When skutterudite Rh2Ge3Se3 is calculated with r2SCAN, the elastic constant C11 is 199 GPa, the elastic constant C12 is 62.4 GPa, the elastic constant C13 is 68.9 GPa, the elastic constant C33 is 195 GPa, the elastic constant C44 is 71.7 GPa and the elastic constant C14 is 6.4 GPa. When vacancy-ordered double perovskite rubidium hexabromotellurate(IV) is calculated with HSE06, the calculated smallest valence-to-conduction band separation at the same k-point is 2.76 eV, the bandgap calculated with spin–orbit coupling (SOC) is 2.33 eV and the calculated smallest same-k valence-to-conduction gap with SOC is 2.64 eV. Experimentally, it has an optical gap of 2.0 eV (300 K, diffuse reflectance). We ran r2SCAN on YNi3Zn9 (space group C2/m, #12) and found that its real part of the dielectric constant at a wavelength of 633 nm is -4.9 and its absorptive part ε_2 of the complex permittivity for 633 nm light is 18. We ran r2SCAN on WMnIr2 (space group P4/mmm) and found that its volume per atom is 14 Å3/atom. We ran PBEsol on rutile ruthenium oxide and found that its DOS within ~0.2 eV of E_F is 0.588 states/eV per atom. We ran r2SCAN with HSE06 band edges on Zr substituting for Ho (Zr_Ho) in HoCuS2 (space group Pnma, #62) (remark: further charges may be stable) and found that its number of unpaired electrons outside 4f shells in charge state +1 is 0.00 and its number of unpaired electrons outside 4f shells in charge state 0 is 1. We ran HSEsol on Co4PtNi (space group P-6m2) and found that its magnetization M is 1.5 μB per atom. We ran LDA on copper indium selenide (space group P-4m2, #115) ((001) in-plane biaxial strain of +3%) and found that its calculated E_gap is 0.0 eV. As measured, unstrained CuInSe2 (phase not stated) has a band gap of 1.04 eV (bulk).